CoCl₂·2H₂O (C2/m, monoclinic) | r²SCAN+rVV10 | V/N 11.7 Å³ per atom; vs observed: volume = 12.02 Å³/atom (5 K, diffraction)
Sc₅Ge₃ (P6₃/mcm, hexagonal) | DFT-PBE | magnetic moment per atom 0.00 μB/atom
Mg₂NbN₃ (C2/c, monoclinic) | DFT-HSE06 | V/N 10.2 Å³ per atom
Ta₃Co₂B₃ (Cmcm, orthorhombic) | DFT-PBE | ρ 12.97 g/cm3 | energy relative to the most stable decomposition products 21 meV atom⁻¹ | E_coh 7.30 eV atom⁻¹ | DOS(E_F) 0.71 per eV per atom
TaWMo₂ (P2/m, monoclinic) | DFT-r2SCAN | V/N 16.2 Å³ per atom
sodium tetrahydroxyborate (P2₁, monoclinic) | r²SCAN+rVV10 | V/N 8.2 Å³ per atom; vs observed: NaH4BO4 (P21/c): volume = 8.88 Å³/atom (diffraction)
ordered Nb₀.₅Ta₀.₅C (P4/nmm, tetragonal) | PET-OMAD-S (machine-learned potential) | V/N 11.0 Å³ per atom
La₁₂Co₆In (Im3̄, cubic) | DFT-r2SCAN | ρ 6.69 g/cm3 | E_coh 4.18 eV atom⁻¹ | DOS(E_F) 0.83 per eV per atom
MgMn₂Ga₂Si (P4mm, tetragonal) | r²SCAN+rVV10 | formation enthalpy -0.13 eV atom⁻¹
zinc-blende CdTe (F-43m) | revPBE+D3(BJ) | V/N 34.6 Å³ per atom; vs observed: volume = 34.01 Å³/atom (diffraction)
lead bismuth oxybromide (P4/mmm, tetragonal) | r²SCAN, of the electrons alone, at long wavelengths | index of refraction 2.393 | n_max − n_min 0.153
o-MoRuP | DFT-r2SCAN | r.m.s. velocity on the Fermi surface 2.48 10⁵ m/s
Rb₂NaFe₂S₄ (C2/m, monoclinic) | DFT-r2SCAN | highest magnetic moment on any atom 3.37 μ_B | saturation magnetisation μ_0M_s 0.00 T | energy of the lowest non-ferromagnetic order relative to the ferromagnetic state -200 meV per magnetic atom
NiMnBr₄ (P2₁2₁2, orthorhombic) | r²SCAN+U+rVV10 | theoretical E_g^dir 2.00 eV
LaPd₂Ge₂ (I4/mmm, tetragonal) | DFT-PBE (remark: doubtful: it includes the strain energy of another functional's geometry) | formation enthalpy -0.82 eV atom⁻¹
DyRhBi (F4̄3m, cubic) | PBEsol with the coupling to phonons | electronic heat capacity coefficient γ_el 10.96 mJ/(mol K²)
Yb₂Pd₂In (P4/mbm, tetragonal) | DFT-r2SCAN | ρ 10.27 g/cm3 | energy relative to the most stable decomposition products 1 meV atom⁻¹ | E_coh 3.76 eV atom⁻¹ | DOS(E_F) 0.82 per eV per atom
Na₂PbP₄O₁₂ (Cmme, orthorhombic) | DFT-r2SCAN | magnetic moment per atom 0.00 μB/atom
Fe₆ZnAs (Fm3̄m, cubic) | DFT-r2SCAN | V/N 12.3 Å³ per atom
ordered SnS₁.₅Se₀.₅ (Cm, monoclinic), sheet, 1-layer | r²SCAN+D3(BJ) | energy of cleavage 0.28 J m-2
L12 NbCo₃, nonmagnetic calculation | DFT-r2SCAN | bulk elastic modulus 258 GPa
fluorite-type platinum dialuminide, P = 4.5 GPa | DFT-r2SCAN | lowest optical phonon frequency at Γ (imaginary shown as negative) 253.7 1/cm | total EPC strength λ 0.424 | 300 K electron mean free path 13.62 nm
2H-tantalum disulfide, sheet, 1-layer | PBE+D3(BJ) | energy of cleavage 0.56 J m-2
Ba₂Co₂O₅ (C2/c, monoclinic) | r²SCAN+U | formation enthalpy -2.00 eV atom⁻¹